crystal; space group; system; theory; remark; result; lab value
IrCoY₂B₂N₂; #115; -; DFT (r2SCAN); -; "mean atoms-in-molecules (AIM) basin volume for Y 12.9 Å³; mean atoms-in-molecules (AIM) basin volume for Co 11.1 Å³; mean atoms-in-molecules (AIM) basin volume for Ir 18.0 Å³; mean atoms-in-molecules (AIM) basin volume for B 5.7 Å³; mean atoms-in-molecules (AIM) basin volume for N 14.8 Å³"; -
Dy3AgGeS7; P63; Dy vacancy, in the growth that favours it most; r2SCAN with HSE06 band edges; further charges may be stable; "formation energy at the VBM for charge state +3 1.56 eV; formation energy at the VBM for charge state +1 1.85 eV; formation energy at the VBM for charge state -1 3.15 eV; formation energy at the VBM for charge state -2 4.03 eV; formation energy at the VBM for charge state -3 5.15 eV"; -
YAl15N16; Pmm2; -; DFT (r2SCAN); -; net spin moment 0.00 μB per atom; -
HfGe₃Si₂N₈; #160; -; DFT (r2SCAN); -; calculated Eg (direct) 2.318 eV; -
orthorhombic BeSiN2; Pna21; -; revPBE; -; "polycrystalline shear modulus G 170 GPa; polycrystalline elastic modulus E 402 GPa; aggregate Poisson's ratio 0.186; C11 476 GPa; C12 112 GPa; C13 73.1 GPa"; -
Ni₄RuTa; #216; rhodium-on-ruthenium substitution, 1 in 4; DFT (r2SCAN); -; "electronic DOS in a window of about ±0.4 eV centered on the Fermi energy 1.017 states/eV per atom; degree of spin polarisation around EF -22.87 %; M_tot per cell 6.595 μ_B; largest local magnetic moment (spin contribution) 0.590 μ_B"; -
Zn₃Pd₂Ni; #164; -; DFT (r2SCAN); -; "CIE 1976 lightness 80; a* (CIELAB colour) -2; CIELAB b* 3; C* 4"; -
YbAl3; Pm-3m; -; MS-B86bl; 4f levels left out; calculated energy band gap 0.00 eV; band gap = 0 eV (a metal, no gap)
Sr2Ag4AlSn3; P-4m2; -; DFT (r2SCAN); -; "real part ε1 of the complex permittivity for 633 nm light -8.6; imaginary part of the dielectric function at 633 nm 9.8"; -
TlIr₅; #65; -; BLYP; -; electronic DOS in a window of about ±0.2 eV centered on the Fermi energy 1.284 states/eV per atom; -
SrLa2Se4; I-42d; (321) surface; DFT (r2SCAN); -; surface energy 0.64 J/m2; -
Mg2Ag4In; P1; -; DFT (r2SCAN); -; cell volume per atom 19.6 Å³/atom; -
Bi₂Sr₄N; #65; -; r2SCAN+rVV10; -; cell volume per atom 30.5 Å³/atom; -
Sr2Ir2ZnGa; Ibam; 193Ir Mössbauer spectrum; DFT (r2SCAN); -; Ir Mössbauer shift δ (w.r.t. Ir metal) 1.21 mm/s; -
In₅Ir₂Zr₄; #10; -; DFT (r2SCAN); -; "In 5p electron count per atom (filled states) 2.2; mean energy of the filled indium 5p states measured from the Fermi level -2.92 eV"; -
In₂Pd₂Zr; #59; -; DFT (r2SCAN); -; "avg. Bader charge (Zr) 1.67 e; avg. Bader charge (Pd) -1.11 e; avg. Bader charge (In) 0.27 e"; -
Ru₂B₃; #194; -; r2SCAN+DMFT at 600 K with a fixed double counting; -; relative DMFT spectral weight of the magnetic ions at the poorer gap edge (taken as 0 for no gap or a gap set by a wide band) 0.00 %; -
O3-CrNaO₂; #166; at 600 K; r2SCAN+U; -; "a-axis lattice thermal conductivity of a single 100 nm grain 12 W/m·K; κL along b in a single 100 nm grain 12 W/m·K; c-axis κph within one 100 nm crystallite 3.7 W/m·K"; -
ZnMg₃N(1 0 0) surface; #221; -; DFT (r2SCAN); on the Mg2N side of (100), N next to Mg, H to N; dissociative chemisorption energy of NH₃ with fragments on neighbouring sites at the r²SCAN level -1.19 eV; -
Ti₅BaO₁₁; #14; titanium vacancy, site 4e at 0.49 0.17 0.07; r2SCAN with HSE06 band edges; -; "number of unpaired spins in charge state +2 0.00; number of unpaired spins in charge state 0 0.00; number of unpaired spins in charge state -1 1; number of unpaired spins in charge state -2 0.00; number of unpaired spins in charge state -4 0.00"; -
Al₃As₂P; #156; -; PET-OMat-S+D3(BJ) (machine-learned potential); without LO-TO splitting; highest Γ-point phonon frequency 435 cm⁻¹; -
ZnNiPdF6; P-31c; -; r2SCAN+U; -; "E_above_hull 18 meV atom⁻¹; crystallographic density Dx 5.26 g/cm3"; -
LaNaSe₄; #125; -; r2SCAN+rVV10; -; "absolute value of the nuclear quadrupole coupling constant of lanthanum 3.10 MHz; highest zero-field quadrupole resonance frequency of the La nuclei 0.664 MHz; principal component of the electric field gradient at the selenium site 54.8 ×10²¹ V/m²; (Vxx − Vyy)/Vzz at the Se site 0.08"; -
Ga₄In₂PSb₅; #156; neutral antimony vacancy (site 5 of 5), 48-atom cell; DFT-PBEsol; -; "average outward breathing displacement of the defect's nearest neighbours -0.401 angstrom; maximum atomic displacement in the host lattice 0.662 angstrom"; -